Calculated properties

| Crystal | Space group | experiment | Method | Remark | Highest phonon wavenumber at q = 0 (without LO–TO splitting) [cm-1] |
|---|---|---|---|---|---|
| tantalum diarsenide | #12 | highest zone-centre phonon 286.3 cm⁻¹ (monoclinic, single crystal, 10 K, polarized Raman scattering) | PET-OMAD-S (machine-learned potential) | without LO-TO splitting | 265 |